Computed values

At the DFT (r2SCAN) level, orthorhombic Pd8PtSb2 (space group Immm) shows a shear modulus of 40.7 GPa, a modulus of elasticity of 113 GPa, a Poisson coefficient of 0.39, a crystal density of 11.8 g/cc, a bulk modulus of 163 GPa and a universal elastic anisotropy index of 1.0.
According to r2SCAN + SOC, n-type conduction in beta-zirconium monosilicide (remark: The undoped crystal's own electrons and holes change the coefficient by 10 μV/K or more up to 10²¹ per cm³ at 300 K, up to 10²¹ at 600 K and up to 10²¹ at 900 K, and the second set's often at heavier doping and lower temperature too. Those values hang on the overlap, and on giving electrons and holes the same relaxation time. HSE06 gives these bands no gap) has a 600 K Seebeck coefficient when doped to 1e+18 carriers per cubic centimeter of -23 uV/K, a 600 K Seebeck coefficient when doped to 1e+19 carriers per cubic centimeter of -23 uV/K, a 600 K Seebeck coefficient when doped to 1e+20 carriers per cubic centimeter of -23 uV/K and a 600 K Seebeck coefficient when doped to 1e+21 carriers per cubic centimeter of -22 uV/K.
At the DFT (r2SCAN) level, Mg5Zn4Ga (space group P4/mmm) shows a DOS at the Fermi level of 0.29 per eV per atom.
According to DFT (r2SCAN), monoclinic Zr3Zn2Al4 (space group C2/m) has a mean Bader basin volume V_Bader of Zr of 16.2 Å³, a mean Bader basin volume V_Bader of Zn of 21.3 Å³ and a mean Bader basin volume V_Bader of Al of 16.8 Å³.
According to r2SCAN+U, monoclinic CuNi2PtO5 (space group C2/m) (remark: the magnetic order is undecided) has a largest local moment of 1.67 μ_B, a magnetisation μ_0M of 0.00 T and a magnitude of the spin polarisation P at the Fermi energy of 35 %.
At the DFT (r2SCAN) level, Ba3Hf2O7 (space group I4/mmm) shows a minimum optical phonon frequency ω_min at the Γ point (imaginary modes negative) of 64.43 1/cm, a mean high-frequency relative permittivity of 4.163, a n_avg (long-wavelength limit, mean over directions) of 2.040 and an optical birefringence (extraordinary minus ordinary) of 0.011.
At the r2SCAN+rVV10 level, Pb(111) on TiC(001) shows a work of separation of 1.06 J/m², an adhesion work (no more than twice the surface energy of the metal) of 0.931 J/m², a contact angle of 0 degrees and a separation between the metal and substrate slabs of 2.53 angstrom.
According to DFT (r2SCAN), a randomly mixed alloy of VxCr1−xB2 (x = 0.25) (space group P6/mmm) has an alloy formation energy relative to the end members of 7.2 meV/atom, a regular-solution interaction parameter of 0.115 eV per shared site, a crystal density of 5.18 g/cc and a V/V_Vegard − 1 of 0.4 %.
According to DFT (r2SCAN), monoclinic Li3Te2 (space group C2) has an enthalpy of formation of -1.1 eV atom⁻¹.
According to DFT (r2SCAN), a TaV2/Si(001) Schottky junction has a specific interfacial energy of 0.33 J/m².
According to DFT (r2SCAN), orthorhombic Ni3Ir (space group Imm2) has a crystal density of 13.1 g/cc.
According to HSEsol, hexagonal Hf6PtAl2 (space group P-62m) has an average volume per atom of 20 Å^3/atom.
At the DFT (r2SCAN) level, tetragonal ScMgCo4B4 (space group P4/mmm) shows an average volume per atom of 10 Å^3/atom.
At the r2SCAN+U level, a randomly mixed alloy of LaTixGa1−xO3 (x = 0.125) (space group Pnma) shows an enthalpy of formation of -3.1 eV atom⁻¹.
At the r2SCAN+rVV10 level, orthorhombic BaSn2S5 (space group Pccn) shows a high-frequency edge of the phonon DOS of 358 1/cm, a highest longitudinal-optic mode frequency at the Brillouin zone centre of 358 1/cm, a first moment of the normalized phonon density of states of 189 1/cm, a Θ_D from the first moment of the phonon DOS of 363 K, a largest frequency gap in the phonon band structure of 0 1/cm and a ZPE of 35.2 meV/atom.
According to r2SCAN with HSE06 band edges, orthorhombic Ag3PSe4 (space group Pmn2_1) has a p-type doping limit above the VBM of 0.00 eV and an E_C − E_F at the n-type dopability limit of 0.67 eV.
At the r2SCAN+rVV10 level, the (101) surface of Cs4Ca3I10 (space group I4/mmm) shows a surface energy of 0.2 J/m².
At the r2SCAN+rVV10 level, trigonal HfPd2O6 (space group P-31m) shows an enthalpy of formation of -1.6 eV atom⁻¹.
According to r2SCAN+rVV10, tetragonal lanthanum diiodide (space group I4/mmm) has an average volume per atom of 36 Å^3/atom. When it is measured, the volume is 35.81 Å³/atom (diffraction).
At the DFT (r2SCAN) level, tetragonal Hf2NiSi2 (space group P4/mbm) shows a ρλ figure of merit along the worst transport axis of 27.6 ×10⁻¹⁶ Ω m².
According to HSE06 + SOC, monoclinic Cu2ZnSiTe3S (space group Cm) has a Seebeck coefficient along the maximum-conductivity direction at zero doping and T = 600 K of -17 uV/K, a Seebeck coefficient along the maximum-conductivity direction at zero doping and T = 900 K of -70 uV/K, a zero-doping Seebeck coefficient at 600 K in the second most conductive principal direction of -324 uV/K, a zero-doping Seebeck coefficient at 900 K in the second most conductive principal direction of -222 uV/K, an intrinsic S at T = 600 K along the principal axis with the smallest σ of -596 uV/K and an intrinsic S at T = 900 K along the principal axis with the smallest σ of -399 uV/K.
According to r2SCAN+rVV10, ScPO4(110) on top of Zn2PN3(100) has a work of separation of 0.36 J/m², a closest atomic contact across the interface of 2.21 angstrom and an interface dipole of -0.63 eV.
According to r2SCAN+rVV10, BaS2 (space group I4/mcm) has a band gap pressure coefficient of -27.8 meV/GPa, a calculated dE_g/d ln V of 1.36 eV, a calculated dE_g^dir/d ln V of 0.90 eV and a bulk modulus of 48.8 GPa.
At the r2SCAN+rVV10 level, trigonal NaYZnCl6 (space group P-31c) shows an ab-plane hole mass of 15 m₀ and an effective hole mass along the crystallographic c axis of 3.0 m₀.
According to r2SCAN+rVV10 shifted to the HSE06 gap, Cs2PtAs2S6 (space group P-3) has a RI (long-wavelength limit) of 2.55, an optical dielectric constant of 6.53, a real part of the complex refractive index at 589 nm of 2.92, a birefringence in the long-wavelength limit of 0.315, a birefringence at 589 nm of 0.540 and a direct absorption onset at α = 1 μm⁻¹ of 2.21 eV.
According to MACE-MPA-0 (machine-learned potential), tetragonal AuCd2GaO4 (space group I-42m) has an average volume per atom of 16 Å^3/atom.
At the r2SCAN+rVV10 level, trigonal Mg2Hg2Se3Te (space group P3m1) shows an enthalpy of formation of -0.7 eV atom⁻¹.
According to DFT (r2SCAN), monoclinic SrNbSi2O7 (space group C2) has a width of the fully spin-polarized energy window below the VBM of 3.33 eV and a width of the fully spin-polarized energy window above the CBM of 0.49 eV.
According to DFT (r2SCAN), monoclinic Ba3Rh2Zn4 (space group C2/m) has an EFG V_zz (Rh) of 3.93 ×10²¹ V/m² and an EFG asymmetry (Rh) of 0.51.
According to DFT (r2SCAN), a neutral vacant Nb site in cubic Hg2Nb2O7 (space group Fd-3m) (Nb-rich) has an E_f of 13.2 eV.
According to DFT (r2SCAN), SrPdSn (space group P-62m) has a Sr 4d projected DOS at the Fermi level (states/eV per Sr atom) of 0.42, a Pd 4d projected DOS at the Fermi level (states/eV per Pd atom) of 0.19, a Sn 5s projected DOS at the Fermi level (states/eV per Sn atom) of 0.036 and a Sn 5p projected DOS at the Fermi level (states/eV per Sn atom) of 0.54.
According to r2SCAN+rVV10, monoclinic Cs3KIn2Cl6 (space group C2/m) has a valence-band separation E_v1 − E_v2 of 0.14 eV.